Calculated properties

r2SCAN gives BeCd3Te4 in I-42m a volume of 31.6 Å³ per atom.
SevenNet-0 (machine-learned potential) predicts that Y2S3 in P-3m1 has a volume of 23.5 Å³ per atom. Experimentally, Y2S3 (P21/m) has a volume of 23.57 Å³/atom (293 K, diffraction).